eitelite Na₂Mg(CO₃)₂ by r2SCAN -> r.m.s. amplitude of thermal vibration of Na along the c-axis at T = 298 K 0.133 Å, u_rms of Na perpendicular to c at 298 K 0.112 Å, r.m.s. amplitude of thermal vibration of Mg along the c-axis at T = 298 K 0.087 Å, u_rms of Mg perpendicular to c at 298 K 0.081 Å, r.m.s. amplitude of thermal vibration of C along the c-axis at T = 298 K 0.088 Å, u_rms of C perpendicular to c at 298 K 0.079 Å
Rb₂PuSbTe₄ (P2/m, monoclinic) by r2SCAN+rVV10 -> volume per atom 38 Å³ per atom
Ba₂ZrS₄ (P2₁/m, monoclinic) by HSE06 -> calculated bandgap energy 3.3 eV
Cu₂GaAlTe₄ (I4̄2m, tetragonal), Pb(Cu) defect, 1 in 8 by r2SCAN (remark: doubtful) -> substitution energy 1.4 eV
TaNbSe (P4/nmm) by r2SCAN+rVV10 -> maximum ρλ over the transport axes 30.0 ×10⁻¹⁶ Ω m²
AuInS (P21/c), interstitial S, in the growth that favours it most by r2SCAN with HSE06 band edges (remark: further charges may be stable) -> defect formation enthalpy with the Fermi energy at midgap 1.72 eV
fcc Rh, -1% biaxial strain in the (110) plane by r2SCAN -> density of electronic states g(E) within roughly 0.2 eV on either side of the Fermi level 1.236 states/eV per atom, mean carrier speed at the Fermi energy 6.403 10⁵ m/s, strain energy 5.211 meV per atom, mean in-plane normal stress in the tension-positive convention -6.195 GPa
LiMn(HPO₄)₂ (P2₁2₁2, orthorhombic) by r2SCAN+U -> Curie point temperature 47 K, mean-field estimate of the ordering temperature 64 K, Weiss constant θ 64 K, magnon bandwidth 19 meV, spin-wave stiffness constant D 39 meV Å², exchange stiffness 0.45 pJ/m
NaNO₂ (C2, monoclinic) by HSE06 (remark: doubtful: it relaxed to a cell whose proportions differ from the given one's by over 8%) -> calculated min. direct gap 4.313 eV; vs experiment: NaNO2 (Imm2): optical gap 3.14 eV (single crystal, 298 K, approximate, optical absorption edge)
SrMg₂ZnIn (I4mm, tetragonal) by r2SCAN -> N_4d(EF) of Sr in states/(eV·Sr atom) 0.80, N_3d(EF) of Zn in states/(eV·Zn atom) 0.007, N_5s(EF) of In in states/(eV·In atom) 0.038, N_5p(EF) of In in states/(eV·In atom) 1.16
WMo3Se8 (P-6m2), at 600 K by r2SCAN+rVV10 -> frequency ω at which the normalized cumulative κL reaches 50% 69 cm⁻¹, frequency ω at which the normalized cumulative κL reaches 90% 123 cm⁻¹
HoMn₁₂ (I4̄m2, tetragonal) by r2SCAN (remark: 4f moments left out; the magnetic order is undecided) -> largest atom-resolved magnetic moment 3.78 Bohr magnetons, saturation magnetization 0.00 T, modulus of the electron spin polarization P(EF) 0.00 %
K₂Hg(BrO₃)₂(NO₃)₂ (Pnnm, orthorhombic) by r2SCAN -> number of electrons in occupied 4p states per Br atom 2.4, normalized first moment of the occupied Br 4p projected density of states about the VBM -6.18 eV, number of electrons in occupied 2p states per O atom 4.6, normalized first moment of the occupied O 2p projected density of states about the VBM -2.79 eV
beta-brass (CuZn) (Pm-3m), (111) surface, ending in half a plane of Cu over Zn by r2SCAN -> vertical relaxation of surface copper (negative towards the centre of the slab) -0.38 Å
MgCdMnF₆ (P3̄1c, trigonal) by HSE06 -> magnitude of the largest Mn magnetic moment within atomic spheres 4.32 Bohr magnetons
Y₅NiPb₃ (P6₃/mcm, hexagonal) by r2SCAN -> number of electrons in occupied 4d states per Y atom 2.0, centroid of the occupied Y 4d PDOS (EF = 0) -1.94 eV, number of electrons in occupied 3d states per Ni atom 8.9, centroid of the occupied Ni 3d PDOS (EF = 0) -2.00 eV, number of electrons in occupied 6s states per Pb atom 1.5, centroid of the occupied Pb 6s PDOS (EF = 0) -8.92 eV
CuAu-ordered InAlAs₂ by r2SCAN+rVV10 -> specific heat capacity at constant volume cV (T = 298 K) 0.313 J g⁻¹ K⁻¹
V₄InGaC₂ (P6̄m2, hexagonal) by BEEF-vdW -> density of electronic states g(E) within roughly 0.2 eV on either side of the Fermi level 0.637 states/eV per atom
KGdP₄O₁₂ (C2/c, monoclinic) by r2SCAN -> energy above the convex hull 0.0 meV per atom, cohesive energy 5.56 eV atom⁻¹, crystallographic density Dx 3.56 g/cm³
Ba₄CuSb₃O₁₂ (Im3̄m, cubic) by r2SCAN -> density of states at the Fermi energy 0.11 per eV per atom
stannite CuZn₂GaSe₄ (I4̄2m, tetragonal) by r2SCAN -> root-mean-square displacement of Cu along one axis at 0 K 0.053 Å, root-mean-square displacement of Zn along one axis at 0 K 0.048 Å, root-mean-square displacement of Ga along one axis at 0 K 0.043 Å, root-mean-square displacement of Se along one axis at 0 K 0.042 Å
Ba₂SmInSe₅ (Cmc2₁, orthorhombic), on the r2SCAN+rVV10 structure by LC-ωPBE (remark: 4f levels left out) -> calculated bandgap energy 6.5 eV
TiNbSi₄ (C2/m, monoclinic), (001) surface, 14.3 Å film by LDA -> density of electronic states g(E) within roughly 0.2 eV on either side of the Fermi level 0.467 states/eV per atom
BaTb₂NiO₅ (Immm, orthorhombic) by r2SCAN+U -> volume per atom 14 Å³ per atom; vs experiment: volume 13.90 Å³/atom (diffraction)
Rb₃NaCu₂Cl₈ (C2/m, monoclinic) by HSE06 -> calculated bandgap energy 2.3 eV
ZnB₂S₄O₁₆ (P2₁/c, monoclinic) by r2SCAN -> effective mass of holes at 8° to the bc-plane normal 7.2 m_0, hole eff. mass (b direction) 9.8 m_0, mh at 8° to [001] 40 m_0
Ba₄CmIr₃O₁₂ (C2/m, monoclinic) by r2SCAN -> absolute local spin moment on curium including SOC 5.87 Bohr magnetons
Tutton salt Rb₂Mn(SO₄)₂·6H₂O, (001) surface, top layer H (out of OH₂), then a half layer of H, OH (out of OH₂) and 2 O by r2SCAN+U -> surface formation energy 0.3 J m-2
FeVF₆ (R3̄, rhombohedral) by r2SCAN+U -> vibrational free energy at 50 K 55 meV per atom, vibrational free energy at 100 K 53 meV per atom, vibrational free energy at 200 K 43 meV per atom, vibrational free energy at 298 K 24 meV per atom, vibrational free energy at 600 K -72 meV per atom, vibrational free energy at 1000 K -256 meV per atom
Y₂WMoSi₂C (Cm, monoclinic) by r2SCAN -> electronic density of states N(EF) with SO coupling 0.24 per eV per atom
AlRu2B2 (P4/mbm) by r2SCAN -> formation energy -0.4 eV atom⁻¹
wollastonite-type CaGeO₃, Oᵢ defect by r2SCAN with HSE06 band edges -> unpaired electron count at charge +2 0.00, unpaired electron count at charge +1 1, unpaired electron count at charge 0 0.00, unpaired electron count at charge -2 0.00